First-principles data

MS-PBEl run on ZrNb₄Mn₅ [No. 123] finished: N(E) within ~0.2 eV of EF = 0.348 states/eV per atom
GGA-PBEsol run on InGa₃BBi₅ [No. 160], on the lattice of InGa3BSb5 finished: N(E) within ~0.2 eV of EF = 0.118 states/eV per atom
optB86b-vdW run on NbCoSi₂ [No. 129] finished: N(E) within ~0.2 eV of EF = 0.517 states/eV per atom
GGA-PBEsol run on Sc4CNO2 [I4/mmm] finished: N(E) within ~0.2 eV of EF = 0.185 states/eV per atom, arithmetic mean of the Voigt and Reuss shear moduli = 150.8 GPa, Hill Young's modulus EH = 360.0 GPa, c11 = 401.4 GPa, c12 = 91.02 GPa, c13 = 85.28 GPa
GGA-PBEsol run on HfTaCN (112̄0) [No. 156], 6.2 Å film finished: N(E) within ~0.2 eV of EF = 0.544 states/eV per atom
HSE run on PtAl₃ (110) [No. 62], 7.6 Å film finished: N(E) within ~0.2 eV of EF = 0.286 states/eV per atom
LDA run on CaF2-type NiSi₂ finished: N(E) within ~0.2 eV of EF = 0.294 states/eV per atom, average Fermi velocity = 6.675 10⁵ m/s, direction-averaged Drude plasma frequency = 5.642 eV, (ρλ)_avg over directions = 12.52 10⁻¹⁶ Ω m²; vs experiment: plasma energy = 4.6 eV (Drude fit to optical constants)
OFR2 run on VMnPd6 [P4/mmm] finished: N(E) within ~0.2 eV of EF = 0.680 states/eV per atom, spin polarization near the Fermi level = 22.98 %, maximum atom-resolved spin moment = 4.000 Bohr magnetons
mBEEF run on TaPd₈ [No. 139] finished: N(E) within ~0.2 eV of EF = 0.755 states/eV per atom
r2SCAN+D3(BJ)-ATM run on CdI2-type TiTe₂ finished: N(E) within ~0.2 eV of EF = 0.429 states/eV per atom, average Fermi velocity = 3.908 10⁵ m/s
AM05 run on Ag₃Pd₂Sn [No. 5], at 7.5 GPa finished: N(E) within ~0.2 eV of EF = 0.338 states/eV per atom
r2SCAN+D3(BJ) run on PdAu [No. 12] finished: N(E) within ~0.2 eV of EF = 0.690 states/eV per atom, average Fermi velocity = 4.003 10⁵ m/s